Computed values

Mn5Ga (Cmmm), +1% biaxial strain in the (001) plane / DFT-PBEsol / cell parameter a 3.855 Å / lattice parameter b 9.246 Å / unit-cell parameter c 3.784 Å / volumetric mass density 8.480 g/cc / average nearest-neighbor distance 2.378 Å / d_min(Ga–first shell) 2.510 Å
Ag2HfCl6 (P-31m) / HSE06+D3 / cell parameter a 6.747 Å / unit-cell parameter c 5.995 Å / volumetric mass density 4.264 g/cc / average nearest-neighbor distance 2.527 Å / average distance between Cl and its 3 nearest neighbours 2.671 Å
Pt5Ni2 (I4/mmm), +1% uniaxial strain along [110] / DFT-PBEsol / cell parameter a 2.749 Å / unit-cell parameter c 25.53 Å / volumetric mass density 18.82 g/cc / average nearest-neighbor distance 2.597 Å / d_min(Pt–first shell) 2.570 Å / distance from platinum to the furthest atom in its first coordination sphere 3.111 Å
Ba₄SbTe₂Cl (No. 139) / hybrid DFT (HSE06) / cell parameter a 6.957 Å / unit-cell parameter c 14.03 Å / volumetric mass density 4.705 g/cc / average nearest-neighbor distance 3.449 Å / average distance between Ba and its 6 nearest neighbours 3.488 Å
chalcopyrite CdSnAs2 (I-42d), +2% uniaxial strain along [110] / DFT (r2SCAN) / cell parameter a 6.205 Å / unit-cell parameter c 11.88 Å / volumetric mass density 5.531 g/cc / average nearest-neighbor distance 2.634 Å / d_min(As–first shell) 2.625 Å / distance from arsenic to the furthest atom in its first coordination sphere 2.677 Å; vs experiment: unstrained CdSnAs2 (chalcopyrite, I-42d): a = 6.093, c = 11.936 Å (300 K), density = 5.72 g/cm³
HfCoGe (No. 62), ε_biax = +1.5% in the (010) plane / DFT (r2SCAN) / cell parameter a 6.542 Å / lattice parameter b 3.834 Å / unit-cell parameter c 7.233 Å / volumetric mass density 11.35 g/cc / average nearest-neighbor distance 2.488 Å / d_min(Co–first shell) 2.376 Å
CaTa4O11 (P6322) / revTPSS / cell parameter a 6.232 Å / unit-cell parameter c 12.350 Å; vs experiment: a = 6.217, c = 12.271 Å (X-ray diffraction)
KSi₂P₃ (No. 15) / PBE0 / cell parameter a 10.163 Å / lattice parameter b 10.163 Å / unit-cell parameter c 21.225 Å / lattice parameter β 96.88 °
Rh₂PtCuAl₈ (No. 21) / DFT (r2SCAN) / cell parameter a 5.285 Å / lattice parameter b 8.420 Å / unit-cell parameter c 8.336 Å
MgZnCl₂ (No. 12) / hybrid DFT (HSE06) / cell parameter a 6.256 Å / lattice parameter b 3.612 Å / unit-cell parameter c 10.68 Å / volumetric mass density 2.253 g/cc / average nearest-neighbor distance 2.776 Å / average distance between Zn and its 12 nearest neighbours 4.001 Å
HfZrSTeSe₂ (No. 6) / r2SCAN+D3(BJ) / cell parameter a 6.356 Å / lattice parameter b 3.786 Å / unit-cell parameter c 6.562 Å / volumetric mass density 6.178 g/cc / average nearest-neighbor distance 2.636 Å / β angle of the conventional unit cell 91.05 °
Co8Ge3Si5 (R3) / DFT (r2SCAN) / cell parameter a 6.305 Å / unit-cell parameter c 15.42 Å
GaSe₂ (No. 1) / hybrid DFT (HSE06) / cell parameter a 3.898 Å / lattice parameter b 6.394 Å / unit-cell parameter c 7.287 Å / volumetric mass density 4.663 g/cc / average nearest-neighbor distance 2.367 Å / d_min(Se–first shell) 2.324 Å
Cs2CuNbSe4 (Fddd) / LAK / cell parameter a 5.877 Å / lattice parameter b 14.841 Å / unit-cell parameter c 25.747 Å; vs experiment: a = 5.804, b = 14.486, c = 25.418 Å (293 K, X-ray diffraction, on the paper's own axes)
huntite-type GdFe₃(BO₃)₄ / revPBE+D3 (remark: D3 may have made this false) / cell parameter a 9.634 Å / unit-cell parameter c 7.621 Å; vs experiment: a = 9.52, c = 7.544 Å (trigonal huntite type, single crystal, 293 K, hexagonal setting, single-crystal X-ray diffraction)
Nb₄GaC₂P (No. 187), external pressure of 4.5 GPa / DFT (r2SCAN) / cell parameter a 3.214 Å / unit-cell parameter c 12.32 Å / volumetric mass density 7.475 g/cc / average nearest-neighbor distance 2.307 Å / d_min(C–first shell) 2.173 Å / distance from carbon to the furthest atom in its first coordination sphere 2.221 Å
PdInSn (No. 99), external pressure of 4 GPa / DFT (r2SCAN) / cell parameter a 3.213 Å / unit-cell parameter c 11.71 Å / volumetric mass density 9.336 g/cc / average nearest-neighbor distance 2.901 Å / ⟨d⟩ from the Pd site to its 12 NNs 2.966 Å
TiSn2S2Te2Se2 (C2/m), -1% biaxial strain in the (100) plane / r2SCAN+D3(BJ) / cell parameter a 14.35 Å / lattice parameter b 3.664 Å / unit-cell parameter c 9.389 Å / volumetric mass density 5.342 g/cc / average nearest-neighbor distance 2.612 Å / d_min(Se–first shell) 2.584 Å
C₁₄H₁₂CoN₂O₁₀ (No. 2), external pressure of 8 GPa / r2SCAN+rVV10 / cell parameter a 4.713 Å / lattice parameter b 5.974 Å / unit-cell parameter c 10.70 Å / volumetric mass density 2.518 g/cc / average nearest-neighbor distance 1.168 Å / d_min(Co–first shell) 1.874 Å
Ta6Te3S (Amm2), at 6 GPa / r2SCAN+D3(BJ) / cell parameter a 4.777 Å / lattice parameter b 4.786 Å / unit-cell parameter c 17.32 Å / volumetric mass density 12.58 g/cc / average nearest-neighbor distance 2.723 Å / d_min(Ta–first shell) 2.560 Å
ScRuGa (Imma) / DFT (r2SCAN) / cell parameter a 5.208 Å / lattice parameter b 5.486 Å / unit-cell parameter c 6.868 Å / volumetric mass density 7.303 g/cc / average nearest-neighbor distance 2.646 Å / average distance between Ru and its 12 nearest neighbours 2.812 Å
Ag₂AuCu₅ (No. 38), external pressure of 10 GPa / DFT (r2SCAN) / cell parameter a 3.734 Å / lattice parameter b 7.320 Å / unit-cell parameter c 7.583 Å / volumetric mass density 11.70 g/cc / average nearest-neighbor distance 2.590 Å / d_min(Cu–first shell) 2.565 Å
AuAg2Sn4 (C2/m), +1.5% biaxial strain in the (001) plane / DFT (r2SCAN) / cell parameter a 13.43 Å / lattice parameter b 4.496 Å / unit-cell parameter c 5.767 Å / volumetric mass density 8.856 g/cc / average nearest-neighbor distance 2.839 Å / d_min(Au–first shell) 2.825 Å
Cs₂SeI₄ (No. 139), ε_biax = +3% in the (001) plane / DFT (r2SCAN) / cell parameter a 8.711 Å / unit-cell parameter c 10.09 Å / volumetric mass density 3.697 g/cc / average nearest-neighbor distance 3.167 Å / d_min(Cs–first shell) 3.989 Å / distance from cesium to the furthest atom in its first coordination sphere 3.989 Å